r2SCAN with HSE06 band edges predicts that F on O's site in ScNbO4 (space group Pnc2) (site 4c at 0.19 0.21 0.29) (remark: further charges may be stable) has a unpaired electrons (charge +1) of 0.00 and a unpaired electrons (charge 0) of 1.
r2SCAN predicts that Sr$_2$MgAu$_3$Al$_4$ (space group No. 115) has a width of hyperbolic range of 0.00 eV and a mean interband ε2 from 800 to 2500 nm of 29.
r2SCAN+SOC predicts that negative charge carriers (e⁻) in Mg$_4$V$_2$O$_9$ (space group No. 165) (remark: The electrons are so heavy that they may hop rather than move in bands, which the calculation assumes) has a Seebeck coefficient at 900 K (doping 1e+18 per cm³) of -873 μV/K, a Seebeck coefficient at 900 K (doping 1e+19 per cm³) of -674 μV/K, a Seebeck coefficient at 900 K (doping 1e+20 per cm³) of -476 μV/K and a Seebeck coefficient at 900 K (doping 1e+21 per cm³) of -278 μV/K.
r2SCAN gives Fe2PtCu (space group Pmmn) a resistivity times mean free path along worst axis of 12.4 ×10⁻¹⁶ Ω m² and a spin polarisation of current of 67 %.
r2SCAN+SOC predicts that Fe2HfAl (space group P4/mmm) has an orbital moments (spins along c, Fe) of 0.069 μB and an orbital moments (spins along a, Fe) of 0.039 μB.
r2SCAN predicts that TaNb$_5$W$_2$ (space group No. 139) has a volume of 17 Å³/atom.
r2SCAN predicts that Ba$_3$BiSc$_2$O$_9$ (space group No. 164) has a net spin moment (with spin-orbit coupling) of 1.00 μB per formula unit.
HSE06 gives P replacing Si (P$_{Si}$) in wurtz-stannite Cu$_2$MgSiS$_4$ (remark: further charges may be stable) a transition level above valence band (+1/-1) of 1.71 eV and a transition level below conduction band (+1/-1) of 1.36 eV.
r2SCAN gives MnNb3Se6 (space group P6322) a net moment of 0.4 μB/atom.
r2SCAN+U gives Co$_2$P$_3$O$_{10}$ (space group No. 11) an electron density of states mass of 10 m_e, an effective density of conduction states at 300 K of 8e+20 per cm³, a distance to the next conduction band of its spin of 0.00 eV, a hole mass of 2.6 m_e, a hole density of states mass of 11 m_e and an effective density of valence states at 300 K of 8.8e+20 per cm³.
r2SCAN gives MoCrMnGa (space group No. 216) a theoretical band gap of 0.0 eV.
HSE06 predicts that YNbO4 (space group I41/amd) (+1.5% shear strain between [100] and [001]) has a theoretical band gap of 5.6 eV. In the lab, unstrained YNbO4 (C2/c) shows a band gap of 4.1 eV.
HSE06 gives TaC$_2$ (space group No. 191) a density of states within about 0.2 eV of the Fermi level of 0.364 states/eV per atom and a mean Fermi velocity of 9.581 10⁵ m/s.
r2SCAN gives Sm2AlGe3 (space group Pnma) a states at the Fermi level of 0.40 per eV per atom.
HSE06+SOC gives TiNb$_3$O$_6$ (space group No. 148) a undoped Seebeck coefficient (900 K) of 183 μV/K.
r2SCAN+rVV10 gives Sr$_2$PdPt$_3$Bi$_4$ (space group No. 115) a colour CIELAB (L*) of 73, a colour CIELAB (a*) of 4, a colour CIELAB (b*) of 7 and a colour CIELAB (C*) of 8.
r2SCAN predicts that a crystalline Mo$_3$HfC$_4$ gate electrode on a-Al$_2$O$_3$, with 4.5 interfacial O atoms per nm² (remark: a learned potential made the glass) has a work function of the parted electrode of 5.101 eV.
r2SCAN+rVV10 predicts that NdMg$_3$ (space group No. 225) has an energy of formation of -0.1 eV/atom.
HSE06+SOC gives mobile holes (h⁺) in Ag$_2$MgSnTe$_4$ (space group No. 121) a highest power factor over relaxation time (300 K) of 5.5 ×10¹⁰ W/(m K² s), a highest power factor over relaxation time (600 K) of 20 ×10¹⁰ W/(m K² s) and a highest power factor over relaxation time (900 K) of 40 ×10¹⁰ W/(m K² s).
HSE06 gives ammoniated mercury (space group No. 51) a theoretical band gap of 3.9 eV.
r2SCAN gives Ta$_2$Nb$_2$In (space group No. 12) an absorption of a small sphere in water (400 to 700 nm) of 12 μm²/μm³ and an absorption of a small sphere in water (700 to 1350 nm) of 4.2 μm²/μm³.
r2SCAN predicts that the 119Sn Mössbauer spectrum of Nb4AlSnC2 (space group P-6m2) has an isomer shift against CaSnO3 or SnO2 (Sn) of 1.92 mm/s, a quadrupole splitting (Sn) of 2.13 mm/s, a field gradient Vzz (Sn) of -25.7 ×10²¹ V/m² and a field gradient's asymmetry (Sn) of 0.00.
r2SCAN predicts that Ca$_8$Li$_6$AlCd (space group No. 65) (in the unit cell of Ca$_8$Zn$_6$AlCd) has a density of states within about 0.4 eV of the Fermi level of 0.714 states/eV per atom.
r2SCAN gives tetratitanium heptoxide (space group No. 12) a volume of 11 Å³/atom. As measured, Ti4O7 (P-1) has a volume of 10.56 Å³/atom (diffraction).